Calculated properties

Fe3Ge (#223) by DFT (PBEsol) -> spin polarisation near the Fermi level -8.97 %, largest spin moment on one atom 2.289 μB; vs experiment: Fe3Ge (Pm-3m): ordered moment 2.2 μB (for Fe, magnetization and Mossbauer spectroscopy)
W5Te8 (#12), uniaxial [001] strain of -1.5% by DFT (r2SCAN) -> calculated band gap 0.0 eV
C7H14Cl2O3 (#31) by r2SCAN+rVV10 -> electrons per atom (filled shells, C 2p) 2.7, band centre from the valence band top (filled shells, C 2p) -4.58 eV, electrons per atom (filled shells, H 1s) 0.7, band centre from the valence band top (filled shells, H 1s) -4.60 eV, electrons per atom (filled shells, O 2p) 4.5, band centre from the valence band top (filled shells, O 2p) -3.17 eV
Mo2Ru (#164) by PET-MAD-S 1.6 (machine-learned potential) (remark: without LO-TO splitting) -> highest zone-center phonon frequency 238 cm-1
CaIn2Te4 (#97), -4.5% (001) biaxial strain by revTPSS -> calculated smallest direct gap 0.941 eV
VMoS4 (Amm2), on the lattice of WMoS4 by r2SCAN+D3(BJ) -> density of states within about 0.2 eV of the Fermi level 0.461 states/eV per atom
MgAl2TeO6 (#15), at 300 kelvin by DFT (r2SCAN) -> cubic forces at classical thermal displacements percent of harmonic 14, four phonon percent of heat carrying phonons scattering 4, tunnelling percent of conductivity 5
YPdGa (Pnma) by DFT (r2SCAN) -> reflectance (450 nm) 41 %, reflectance (550 nm) 51 %, reflectance (633 nm) 61 %, reflectance (650 nm) 62 %
AgScTe2 (P-3m1), neutral Ag vacancy, Ag-rich by r2SCAN+rVV10 -> formation energy -0.1 eV
black P (#64), point defect S_{P} by hybrid DFT (HSE06) -> transition level above valence band (+1/0) 0.04 eV, transition level above valence band (0/-1) 0.39 eV
RhGa3 (#136) by DFT (r2SCAN) -> volume 17 Å³/atom; vs experiment: RhGa3 (Cmc21): volume 15.56 Å³/atom (diffraction)
WO3(N2O4) (#113) by r2SCAN+rVV10 -> formation energy -1.0 eV/atom
Er2MgS4 (#227) by DFT (r2SCAN) -> electron density of states mass 0.45 m_e, effective density of conduction states at 300 K 7.6e+18 per cm³, distance to the next conduction band 0.41 eV, hole mass 1.2 m_e, hole density of states mass 2.8 m_e, effective density of valence states at 300 K 1.2e+20 per cm³
orthorhombic IrF6 by hybrid DFT (HSE06) -> calculated band gap 3.0 eV
TiFe4P2 (P42/mnm) by DFT (r2SCAN) -> formation energy -0.5 eV/atom
TlIn16Se7S16 (#25) by HSEsol -> calculated band gap with spin-orbit coupling 1.03 eV, density 4.30 g/cm³, energy above competing phases 79 meV/atom